Within PET-OMAD-S (machine-learned potential), rhombohedral LaAlO$_3$ (space group R-3c) (at a pressure of 12 GPa) is found to have a volume of 10.3 Å³ per atom. Measurements on LaAlO3 (R-3c) at ambient pressure find a volume of 11.05 Å³/atom (diffraction).

BaCoMnOS$_2$ (space group P2$_1$/m) was studied in HSE06, where its volume equals 21.7 Å³ per atom.

LiRh$_2$Sn (space group P6$_3$/mmc) was studied in r²SCAN, where its volume equals 15.9 Å³ per atom.

Ca2Rh3Al (space group R-3m) was studied in r²SCAN, where its volume equals 17.7 Å³ per atom.

Ca2Ta2O7 (space group Fd-3m) was studied in r²SCAN, where its volume equals 12.9 Å³ per atom. In experiments on it, the volume is 12.67 Å³/atom (diffraction).

Within SevenNet-0+D3(BJ) (machine-learned potential), CsBrF$_6$ (space group R-3) is found to have a volume of 17.8 Å³ per atom. When it is measured, the volume is 17.48 Å³/atom (diffraction).

Within r2SCANh, RbLuO$_2$ (space group P6$_3$/mmc) is found to have a volume of 16.2 Å³ per atom. Experiment gives RbLuO2 (R-3m) a volume of 15.98 Å³/atom (diffraction).

Within HSE06+D3, KTaTe$_2$ (space group P-6m2) is found to have a volume of 25.8 Å³ per atom.

Zr$_3$Mo$_2$Si$_3$ (space group P6$_3$/mcm) (spin polarisation off) was studied in PBE, where its volume equals 17.1 Å³ per atom.

Within r2SCAN+U+rVV10, K$_3$NaFeCl$_6$ (space group P-1) is found to have a volume of 34.3 Å³ per atom. As measured, K3NaFeCl6 (R-3c) has a volume of 25.66 Å³/atom (84 K, diffraction).

Within r²SCAN, Li2S (space group Pnma) is found to have a volume of 14.4 Å³ per atom. In experiments on Li2S (Fm-3m), the volume is 15.62 Å³/atom (diffraction).

Within r²SCAN, CaBi$_2$S$_4$ (space group R-3m) is found to have a volume of 26.2 Å³ per atom.

InAlS$_3$ (space group R3m) was studied in HSE06, where its volume equals 23.3 Å³ per atom.

cubic SrF$_2$ was studied in PBE, where its volume equals 16.8 Å³ per atom. When it is measured, the volume is 15.54 Å³/atom (diffraction).

Within r2SCAN+rVV10, Mn(OH)$_4$ (space group Pc) is found to have a volume of 7.0 Å³ per atom.

Within r2SCAN+U, Sr$_4$Mn$_3$O$_9$ (space group P-6) is found to have a volume of 13.8 Å³ per atom.